r2SCAN run on Cl2O16Rb4U5 (#14) finished: volume = 19.0 Å³/atom; vs experiment: volume 18.68 Å³/atom (296 K, diffraction)
AM05 run on Ag2C4KN4Na (#10), at 8 GPa finished: volume = 14.3 Å³/atom
r2SCAN run on AgCuTl2Te4 (I-4) finished: volume = 33.3 Å³/atom
MACE-MPA-0 (machine-learned potential) run on OsTi3 (#71) finished: volume = 15.7 Å³/atom
SOGGA11 run on BInSb2 (#156) finished: volume = 24.2 Å³/atom
r2SCAN run on CoNiCuAl2 (P3m1), at 3 GPa finished: volume = 12.7 Å³/atom
HSE06 run on La2Sc4As2S (Cm), -0.8% biaxial strain in the (001) plane finished: volume = 23.9 Å³/atom
r²SCAN+SOC run on BaKMo6Se6 (#174) finished: volume = 22.9 Å³/atom
r2SCAN run on As2Ga3Sb (#36) finished: volume = 24.7 Å³/atom
PBEsol run on Co2FeNiPt4 (#10) finished: volume = 13.0 Å³/atom
HSE06 run on Ag3FO4S (#215), biaxially strained by -2.4% in the (001) plane finished: volume = 14.1 Å³/atom
r²SCAN+D3(BJ) run on Nb2ReTe6 (#12) finished: volume = 26.4 Å³/atom
rigid-ion Morse (force field) run on ZrSnO4 (I-4m2) finished: volume = 13.8 Å³/atom
r2SCAN run on B2Pt6Sr (#191) finished: volume = 16.8 Å³/atom
r²SCAN+rVV10 run on S3SeTe4Y8 (#166) finished: volume = 25.2 Å³/atom
r2SCAN run on Y0.5Hf0.5IrGe (#62), random substitutional alloy finished: volume = 17.5 Å³/atom
r2SCAN run on Au3V (#221), spin-parallel state finished: volume = 17.1 Å³/atom
PET-OMat-S+D3(BJ) (machine-learned potential) run on GeH3Cl (Cmc21) finished: volume = 15.8 Å³/atom
LDA run on Pt3Se4Te2 (#156), at 0.5 GPa finished: volume = 20.4 Å³/atom
r2SCAN run on Ti5B2Sb (I4/mcm) finished: volume = 14.6 Å³/atom
r2SCAN run on Cu4Ge3SiY2 (#115) finished: volume = 16.5 Å³/atom
LDA run on NiPt (#166), biaxially strained by -1% in the (11-20) plane finished: volume = 12.6 Å³/atom
r2SCAN run on HfZr5In2 (Pbam) finished: volume = 22.1 Å³/atom
r2SCAN run on Ca2F2S (#164) finished: volume = 17.3 Å³/atom
mBEEF run on BeCdSe2 (Cm), -0.75% biaxial strain in the (010) plane finished: volume = 22.2 Å³/atom
r2SCAN run on Y4NiSb (P21/m) finished: volume = 27.0 Å³/atom
r2SCAN run on Al6Tc (#63) finished: volume = 15.9 Å³/atom
PBEsol run on BiCuO4 (Cmmm), -1% biaxial strain in the (001) plane finished: volume = 11.6 Å³/atom
r²SCAN+U run on Ba2CuO6Pu (#87) finished: volume = 14.5 Å³/atom
r2SCAN run on CN6ScSi4Y (#186) finished: volume = 11.2 Å³/atom
r2SCAN run on B2Mg2Rh5Ta (#127) finished: volume = 13.3 Å³/atom
SevenNet-0+D3(BJ) (machine-learned potential) run on AgCaSb (#186) finished: volume = 24.0 Å³/atom; vs experiment: AgCaSb (Pnma): volume 24.75 Å³/atom (diffraction)